hybrid DFT (HSE06) run on amorphous TiO2, In on Ti's site, mean over sites (remark: this method missed its lab check; a learned potential made the glass; only 1 of 6 sites gave a value) finished: vertical level above valence band (charge -3 to -2) = 1.73 eV, vertical level below conduction band (charge -3 to -2) = 2.46 eV
DFT (PBEsol) run on YZr (Pbcm, No. 57) finished: formation energy = 0.04 eV/atom
r2SCAN+rVV10 run on Sr5P4 (Cmce, No. 64), at 600 kelvin finished: median free path (heat carriers) = 16 nm, median speed (heat carriers) = 2.6 km/s, median lifetime (heat carriers) = 6.0 ps
HSE06+SOC run on AgNbO3 (Cmcm), electrons finished: Seebeck coefficient at 300 K (doping 1e+18 per cm³) = -491 μV/K, Seebeck coefficient at 300 K (doping 1e+19 per cm³) = -299 μV/K, Seebeck coefficient at 300 K (doping 1e+20 per cm³) = -152 μV/K, Seebeck coefficient at 300 K (doping 1e+21 per cm³) = -61 μV/K
rev-vdW-DF2 run on PtTe2 (P-3m1, No. 164) finished: volume = 25.1 Å³/atom [experiment: volume = 24.43 Å³/atom (diffraction)]
r2SCAN+U run on KV(CO3)(PO4) (P21, No. 4) finished: field gradient Vzz (K) = -2.06 ×10²¹ V/m², field gradient's asymmetry (K) = 0.57, quadrupole coupling size (K) = 3.00 MHz, highest NQR line (K) = 1.58 MHz, field gradient Vzz (V) = 6.58 ×10²¹ V/m², field gradient's asymmetry (V) = 0.37
r2SCAN+rVV10 with HSE06 band edges run on ScRh3(100)/NdS2(100) interface (remark: this method failed a lab check: a barrier's change between two metals on one substrate; 4f levels left out) finished: electron barrier = -0.264 eV, hole barrier = 1.28 eV
DFT (r2SCAN) run on Y8IrAu2 (C2/m, No. 12) finished: mean Bader charge (Y) = 1.24 e, mean Bader charge (Ir) = -3.74 e, mean Bader charge (Au) = -3.09 e
DFT (r2SCAN) run on La2PtZn4Ge3 (P-4m2, No. 115) finished: interband ε2 (0.5 eV) = 41, interband ε2 (0.75 eV) = 25, interband ε2 (1 eV) = 23, interband ε2 (1.25 eV) = 22, interband ε2 (1.5 eV) = 23, interband ε2 (2 eV) = 25
DFT (r2SCAN) run on Hf2ZrGa (P4/mmm, No. 123) (remark: metallic, and in good metals electrons carry most of the heat) finished: bulk over shear modulus = 1.77, longitudinal sound speed = 4.25 km/s, transverse sound speed = 2.41 km/s, mean sound speed = 2.68 km/s, Debye temperature = 294 K, minimum lattice thermal conductivity = 0.69 W/(m K)
hybrid DFT (HSE06) run on NaCrSnF6 (P-31c, No. 163) finished: calculated least direct gap = 4.55 eV, calculated band gap with spin-orbit coupling = 4.40 eV
DFT (r2SCAN) run on ZrTa3Ga2 (Fmm2) finished: elastic constant (C11) = 325 GPa, elastic constant (C12) = 97.8 GPa, elastic constant (C13) = 114 GPa, elastic constant (C22) = 333 GPa, elastic constant (C23) = 102 GPa, elastic constant (C33) = 311 GPa
DFT (r2SCAN) run on Tm2O2S (P-3m1) finished: electrons per atom (filled shells, Tm 5d) = 1.4, band centre from the valence band top (filled shells, Tm 5d) = -3.23 eV, electrons per atom (filled shells, O 2p) = 4.9, band centre from the valence band top (filled shells, O 2p) = -2.92 eV, electrons per atom (filled shells, S 3p) = 4.8, band centre from the valence band top (filled shells, S 3p) = -1.68 eV
r2SCAN+rVV10 run on TaN(10-11) (P-6m2)/hexagonal NbN(10-11) junction, fit 2 finished: work of separation = 5.72 J/m², shortest distance across = 2.21 Å, contact potential = 0.598 eV
DFT (r2SCAN) run on UOsB4 (Cmmm, No. 65) finished: elastic constant (C11) = 559 GPa, elastic constant (C12) = 95.8 GPa, elastic constant (C13) = 113 GPa, elastic constant (C22) = 536 GPa, elastic constant (C23) = 149 GPa, elastic constant (C33) = 450 GPa
DFT (r2SCAN) run on CaY3Cu4 (R-3m) finished: nearest neighbours (Y–Cu) = 2.93 Å, nearest neighbours (Ca–Cu) = 3.03 Å